Computed values

* vacancy-ordered double perovskite potassium hexabromostannate (Fm3̄m, cubic): rev-vdW-DF2 formation energy -1.2 eV per atom [experiment: K2SnBr6 (phase not stated): formation enthalpy -1218 kJ/mol (298 K)]
* pyrite-type rhodium diselenide (Pa3̄, cubic): r2SCAN volume 18 Å³ per atom [experiment: volume 17.84 Å³/atom (diffraction)]
* SiSSe (P3m1, trigonal), freestanding sheet, 3-layer-thick film: PBE+D3(BJ) cleavage energy 0.4 J/m²
* Lu₂CI₂ (R3̄m, rhombohedral): r2SCAN+rVV10 hole mass in the heaviest direction 3.48 mₑ, holes' distance to the next band at their edge 0.00 eV, electrons' least distance to the next band, among the states near their edge 2.87 eV, holes' least distance to the next band, among the states near their edge 0.00 eV, mean hole mass within the layers 0.41 mₑ